Computed values

| Formula | Space group | System | experimental value | Functional | Remark | Result |
|---|---|---|---|---|---|---|
| Tl2SrCl4 | I4/mmm | - | - | r²SCAN | without LO-TO splitting | highest optical phonon frequency at Γ 193 cm-1 |
| Sb2Se3 | Pnma | sheet, 1 layer | - | PET-OMat-S+D3(BJ) (machine-learned potential) | - | cleavage energy 0.5 J/m² |
| hcp Lu | - | 4 GPa | Lu (P63/mmc) at ambient pressure: resistivity 76.6 μΩ cm (in the basal plane, 295 K, handbook value), resistivity 34 μΩ cm (single crystal, along c, at standard temperature), electron–phonon coupling constant 0.31 | r²SCAN | - | softest optical mode frequency at q = 0 (negative if unstable) 73.25 cm-1; e-ph resistivity at 300 K (I ∥ ab) 66.42 micro-ohm cm; phonon-limited resistivity along the c axis at 300 K 28.73 micro-ohm cm; electron-phonon coupling parameter 0.721; electron mean free path λ (300 K) 2.292 nm |
| CaLaReH6 | F-43m | temperature: 300, bands: hse06, carriers: holes, doping: 19 | - | r2SCAN's bands fitted to HSE06's (with spin-orbit coupling) | - | E_CBM − E_VBM of the bands used (HSE06+SOC) 2.40 eV |
| NaTlBi2 | P4/mmm | - | - | r2SCAN+rVV10 | - | mass per unit volume 9.04 g/cm3; energy above the lowest-energy combination of other phases 22 meV atom⁻¹; energy of cohesion 2.33 eV per atom; density of states at the Fermi energy 0.38 per eV per atom |
| zinc-blende AlAs | - | - | volume 22.67 Å³/atom (diffraction) | GGA-PBEsol | - | mean atomic volume 23 Å^3/atom |
| trigonal SnYSbO6 | No. 150 | - | - | HSE | - | computed min. direct gap 4.43 eV; computed SOC-corrected band gap 4.41 eV; mass per unit volume 6.19 g/cm3; energy above the lowest-energy combination of other phases 30 meV atom⁻¹ |
| orthorhombic SnSO4 | No. 62 | scheme: MBD-FI, parts: layers | - | HSE06+TS (on r2SCAN+rVV10's structures) | - | exfoliation energy from HSE06 with the Tkatchenko–Scheffler correction 38.7 meV/Å^2 |